- orthorhombic AlSiB$_{6}$ [Cmmm]: PBE theoretical density 2.32 g/cm3, energy relative to competing phases 127 meV per atom, cohesive energy 5.60 eV per atom, Fermi-level density of states 0.10 per eV per atom
- monoclinic Li$_{3}$Cu$_{2}$O$_{4}$ [C2/m]: r2SCANh magnetic moment 0.00 μB per atom
- tetragonal NaRuHgAs [P4/nmm]: PBEsol cell volume per atom 21.0 Å^3/atom
- tetragonal GaZr$_{2}$GeTe$_{2}$ [P$\bar{4}$m2]: r2SCAN cell volume per atom 21.8 Å^3/atom
- rhombohedral VWCO [R3m]: PBE density of states N(E) averaged over approximately E$_{F}$ ± 0.2 eV 0.461 states/eV per atom, mean Fermi velocity ⟨v$_{F}$⟩ 4.195 10⁵ m/s
- tetragonal CsMgBi [P4/nmm]: r2SCAN+rVV10 formation energy per atom -0.64 eV per atom
- rhombohedral Zr$_{4}$CN$_{3}$ [R$\bar{3}$m]: r2SCAN formation energy per atom -1.73 eV per atom
- tetragonal Ba$_{2}$PdUO$_{6}$ [I4/m]: r2SCAN+rVV10 theoretical density 7.66 g/cm3, energy relative to competing phases 34 meV per atom, cohesive energy 6.02 eV per atom
- face-centered cubic Li: r2SCAN (remark: doubtful) bulk resistivity at room temperature 8.9 μΩ·cm [measured: Li (bcc, Im-3m): resistivity = 8.5 μΩ cm (273 K, limit for highest purity, annealed)]
- triclinic TlMnCl$_{4}$ [P$\bar{1}$]: r2SCAN magnetic moment 0.67 μB per atom
- monoclinic Ac$_{2}$HAsO$_{2}$ [Cm]: r2SCAN theoretical density 7.77 g/cm3
- trigonal Li$_{4}$H$_{3}$F [P3m1]: HSE06 calculated direct gap E$_{g}$^dir 5.59 eV, theoretical density 1.05 g/cm3
- monoclinic GaMoO$_{4}$ [C2/m]: HSE06 calculated direct gap E$_{g}$^dir 2.15 eV
- rhombohedral GdYZr$_{3}$N$_{5}$ [R3m]: r2SCAN modulus of elasticity in shear 144 GPa, modulus of elasticity 355 GPa
- tetragonal ordered Ge$_{0.5}$Si$_{2.5}$N$_{4}$ [I$\bar{4}$], +2% biaxial strain in the (110) plane: GFN1-xTB (tight binding) strain energy 9.887 meV per atom, mean in-plane normal stress in the tension-positive convention 7.271 GPa
- beta-Si3N4 [P63/m]: WC calculated minimum direct band gap 4.424 eV [measured: Si3N4 (Fd-3m): band gap = 5.05 eV]